DFT results

In experiments on Ta3B4 (Immm), the volume is 10.30 Å³/atom (diffraction) and the density is 13.6 g/cm³ (given as specific gravity). At the r2SCAN level, Ta3B4 in Immm shows a 300 K volume of 10.39 Å3/atom, a mass density at room temperature of 13.38 g cm⁻³, a static-lattice bulk modulus of 307 GPa, an inverse compressibility at 0 K of 301 GPa, an inverse compressibility at room temperature of 298 GPa and an isobaric heat capacity at room temperature of 126.0 J/(mol K).
At the r2SCAN level, CrNiAs in Pnma shows a hull distance of 0.0 meV atom⁻¹, an energy of cohesion of 4.01 eV per atom, a density of states at the Fermi level of 0.20 per eV per atom, a bare linear specific-heat coefficient γb of 1.38 mJ/(mol K²) and a mass density of 7.67 g cm⁻³.
According to r2SCAN, GdHfN2 in R-3m has a hull distance of 0.0 meV atom⁻¹, an energy of cohesion of 6.89 eV per atom, a density of states at the Fermi level of 0.24 per eV per atom, a bare linear specific-heat coefficient γb of 2.24 mJ/(mol K²), a mass density of 11.47 g cm⁻³ and a formation enthalpy with spin-orbit coupling of -1.901 eV per atom.
According to r2SCAN, La8FeCo2 in C2/m has a hull distance of 178 meV atom⁻¹, an energy of cohesion of 4.03 eV per atom, a density of states at the Fermi level of 0.94 per eV per atom, a bare linear specific-heat coefficient γb of 24.4 mJ/(mol K²) and a mass density of 6.13 g cm⁻³.